r2SCAN run on monoclinic ordered In0.125Al0.875N (space group Cm, #8) finished: max. polar LO freq. = 882 1/cm
r2SCAN run on amorphous Si–Al–O (19.8 at.% Si, 16.2 at.% Al and 64 at.% O) (remark: a learned potential made the glass) finished: energy of formation per atom = -2.976 eV atom⁻¹
r2SCAN run on amorphous Nb–Ba–O (19.5 at.% Nb, 15.9 at.% Ba and 64.6 at.% O) (remark: a learned potential made the glass) finished: dielectric constant κ (static) = 15.6
r2SCAN run on NbMo4SSe9, neutral Nb-on-Mo antisite defect (Nb_Mo) (next to 6 Se) in a sheet, simulation box of 30 atoms finished: N(E) within ~0.4 eV of E_F = 0.450 states/eV per atom
r2SCAN+U+rVV10 run on tetragonal TlMnBr2Cl (space group P4/mmm, #123) finished: Cl NQCC (absolute value) = 20.6 MHz, highest pure quadrupole resonance frequency of chlorine = 10.3 MHz
r2SCAN+rVV10 shifted to the HSE06 gap run on RbLaSe2 (space group R-3m) finished: refractive index perpendicular to the c axis at 589 nm = 2.41, n_c(589 nm) = 2.25
r2SCAN run on monoclinic Mg2PSe (space group Cm, #8) finished: E_above_hull = 105 meV per atom, cohesive energy = 3.32 eV atom⁻¹, ρ = 2.72 g/cm³
r2SCAN run on hexagonal BaPd3Al2 (space group P6/mmm, #191) finished: V_zz at the Ba nucleus = 12.5 ×10²¹ V/m², asymmetry parameter of the electric field gradient at Ba = 0.00, Ba NQCC (absolute value) = 71.4 MHz, highest pure quadrupole resonance frequency of barium = 35.7 MHz, V_zz at the Pd nucleus = 6.62 ×10²¹ V/m², asymmetry parameter of the electric field gradient at Pd = 0.68
r2SCAN run on LuIr3B2 (space group P6/mmm), (0001) surface, ending in 3 Ir over LuB2 finished: work function = 5.35 eV
r2SCAN run on ScFeGa5 (space group P4/mmm) finished: magnetic moment per atom = 0.00 μB/atom
r2SCAN+rVV10 run on triclinic C16H12Cd3N2O16 (space group P-1, #2) finished: effective hole mass along a direction tilted 14° from the normal to the b–c plane = 2.9 m₀, effective mass of holes at 8° to the b-axis = 4.9 m₀
r2SCAN+rVV10 run on amorphous SiC1.273 (ρ = 2.352 g/cm³) (remark: a learned potential made the glass) finished: k_min(300 K) in the Cahill-Pohl model = 1.5 W/(m·K), Cahill-Pohl minimum thermal conductivity at high temperature = 2.2 W/(m·K), longitudinal sound velocity v_l = 9.68 km s⁻¹, transverse elastic wave velocity = 6.13 km s⁻¹
HSE06 run on monoclinic K2TiSi6O15 (space group P2_1, #4) finished: calculated electronic band gap = 5.45 eV
r2SCAN run on orthorhombic Pt2Cu3Ga (space group Pmm2, #25) finished: density of electronic states at ε_F = 0.25 per eV per atom
r2SCAN run on tetragonal SmFe4Al8 (space group I4/mmm, #139) finished: plasma frequency = 3.85 eV, RMS Fermi velocity = 4.03 ×10⁵ m/s, resistivity–mean free path product (ρλ) = 15.5 ×10⁻¹⁶ Ω m², ω_p,min = 3.06 eV, Drude plasma energy (maximum over directions) = 4.19 eV, figure of merit ρλ along the optimal transport axis = 13.2 ×10⁻¹⁶ Ω m²
PBEsol run on monoclinic K4CuAgSbBi (space group Cm, #8), uniaxially strained by +0.5% along [001] finished: volume = 33.2 Å³ per atom
r2SCAN with HSE06 band edges run on rhombohedral CuGeAsS (space group R3m, #160), Cr-on-Cu substitution (Cr_Cu), in the growth limit that most favours this defect (remark: further charges may be stable) finished: midgap formation energy = 1.26 eV
r2SCAN run on monoclinic LiMnSc4S8 (space group Cm, #8) finished: m_h at 15° to [100] = 0.89 m₀, hole effective mass along the b axis = 2.2 m₀, hole effective mass at 15° from the normal to the ab plane = 2.8 m₀
r2SCAN0 run on orthorhombic TlHgCl3 (space group Pnma, #62), geometry from r2SCAN plus rVV10 nonlocal correlation finished: calculated electronic band gap = 4.40 eV; vs lab value: band gap = 2.74 eV (single crystal, 292 K, optical absorption edge)
r2SCAN run on Ca2ScIr4Ge3 (space group P-4m2) finished: NN Ir–Ge separation = 2.47 Å, NN Sc–Ir separation = 2.61 Å, NN Ca–Ge separation = 3.15 Å
TPSS run on rhombohedral Ge3Bi2Se2Te4 (space group R3m, #160) finished: N(E) within ~0.4 eV of E_F = 0.198 states/eV per atom
HSE06 run on amorphous GeO2, Ni on Ge's site, mean over sites (remark: this method failed its lab check; a learned potential made the glass) finished: (0/+1) donor level above the valence band = 1.67 eV, (0/+1) donor level below the conduction band = 3.55 eV, (−1/0) acceptor level above the valence band = 1.92 eV, (−1/0) acceptor level below the conduction band = 3.31 eV, (−2/−1) double acceptor level above the valence band = 4.40 eV, (−2/−1) double acceptor level below the conduction band = 0.82 eV
HSE06 run on monoclinic YLuCo2 (space group Pm, #6) finished: calculated electronic band gap = 0.00 eV
r2SCAN run on rhombohedral Sc4CoNi2Rh (space group R-3m, #166) finished: scandium 3d density of states at the Fermi energy per eV per scandium atom = 0.45, cobalt 3d density of states at the Fermi energy per eV per cobalt atom = 0.39, nickel 3d density of states at the Fermi energy per eV per nickel atom = 0.69, rhodium 4d density of states at the Fermi energy per eV per rhodium atom = 0.33
r2SCAN+rVV10 shifted to the HSE06 gap run on monoclinic C6H4BO2Cl (space group C2/c, #15) finished: RI at 589 nm (close to the ab-plane normal) = 1.53, real part of the refractive index at 589 nm with the electric field 6° off the a axis = 1.86, n_b(589 nm) = 2.00
r2SCAN run on triclinic Sr2Bi3RuO12 (space group P-1, #2) finished: spin-spiral stabilization energy relative to the most stable collinear configuration = 0.0 meV per magnetic atom, deviation from collinearity of the nearest mutually rotated spins in the spin spiral = 0.00 °, spin rotation per unit length along the spiral propagation direction = 0 ° per nm
r2SCAN run on hexagonal Sr5(PO4)3F (strontium fluorapatite) (space group P6_3/m, #176), neutral vacancy on the F sublattice (V_F), fluorine chemical potential at its upper limit finished: formation energy of the unrelaxed defect = 6.77 eV, ΔM_tot = 1 Bohr magnetons
r2SCAN run on tetragonal Fe2CoCu (space group I4/mmm, #139) finished: B_0 = 180 GPa
r2SCAN run on rhombohedral Ba3ZnPtO6 (space group R-3c, #167), small electron polaron finished: self-trapping energy E_ST = 1.22 eV, level position below the CBM = 2.57 eV, lattice distortion energy = 1.35 eV
r2SCAN run on Ta3Nb4Co6 (space group R-3m), -1.5% biaxial strain in the (0001) plane finished: volume = 13.8 Å³ per atom
HSE06 run on monoclinic Ba4CaIr3O12 (space group C2/m, #12) finished: calculated electronic band gap = 0.17 eV
HSE06+D3 run on rhombohedral NaInO2 (sodium indate) (space group R-3m, #166) finished: calculated electronic band gap = 3.80 eV; vs lab value: band gap = 3.9 eV (rhombohedral delafossite, powder, diffuse reflectance spectroscopy)